{"compound": "hexagonal lithium peroxide", "space_group": "P6_3/mmc, hexagonal", "system": "Ge substituting for Li (Ge_Li) (site 2 of 2), 1 in 16", "measured": "undoped LiO (P63/mmc): optical gap = 3.0 eV (powder, 295 K, UV/Vis diffuse reflectance)", "method": "TASK", "calculated largest eigenvalue gap in the neighborhood of the Fermi level [eV]": 3.528, "calculated HOMO-LUMO gap [eV]": 0.000}
{"compound": "GaAl3N4", "space_group": "C2/m, monoclinic", "system": "-2% biaxial strain in the (001) plane", "measured": "Al0.75Ga0.25N (alloy, wurtzite, P63mc): band gap = 5.25 eV (film, 300 K, deep-UV photoluminescence)", "method": "PBEsol+D3", "calculated direct band gap [eV]": 3.972}
{"compound": "La6SbAs2Te3", "space_group": "C2/m, monoclinic", "system": "121Sb nuclear gamma resonance (NGR) spectrum", "method": "r2SCAN+rVV10", "δ(Sb) relative to InSb [mm/s]": 1.17, "eQV_zz(Sb) [mm/s]": -0.89, "Vzz(Sb) [×10²¹ V/m²]": 2.03, "quadrupole asymmetry parameter for antimony": 0.25}
{"compound": "P-3m1 SnSe2(0001) on P-3m1 Pd3P2S8(0001)", "method": "r2SCAN+rVV10 with HSE06 band edges", "band offset VBM(SnSe2) − VBM(Pd3P2S8) [eV]": 0.527, "band offset CBM(SnSe2) − CBM(Pd3P2S8) [eV]": -0.728}
{"compound": "SrSnTe2", "space_group": "P4/mmm, tetragonal", "system": "electrons in the conduction band", "method": "HSE06 with spin–orbit coupling", "Seebeck coefficient α for a doping density of 1e+18/cm³ at 300 K [μV K⁻¹]": -266, "Seebeck coefficient α for a doping density of 1e+19/cm³ at 300 K [μV K⁻¹]": -117, "Seebeck coefficient α for a doping density of 1e+20/cm³ at 300 K [μV K⁻¹]": -62}
{"compound": "InGaAlSb3", "space_group": "Pm, monoclinic", "method": "MS-B86bl", "calculated largest eigenvalue gap in the neighborhood of the Fermi level [eV]": 0.264, "calculated HOMO-LUMO gap [eV]": 0.264}
{"compound": "Cr4ZnGaC2", "space_group": "P-6m2, hexagonal", "method": "r2SCAN meta-GGA", "wavelength of the reflectance dip [nm]": 460, "dip reflectivity R_dip [%]": 41}
{"compound": "CuZn2AlS4", "space_group": "I-42m, tetragonal", "system": "valence-band holes", "method": "HSE06 with spin–orbit coupling", "Seebeck coefficient α for a doping density of 1e+18/cm³ at 900 K [μV K⁻¹]": 782, "Seebeck coefficient α for a doping density of 1e+19/cm³ at 900 K [μV K⁻¹]": 584, "Seebeck coefficient α for a doping density of 1e+20/cm³ at 900 K [μV K⁻¹]": 388, "Seebeck coefficient α for a doping density of 1e+21/cm³ at 900 K [μV K⁻¹]": 204}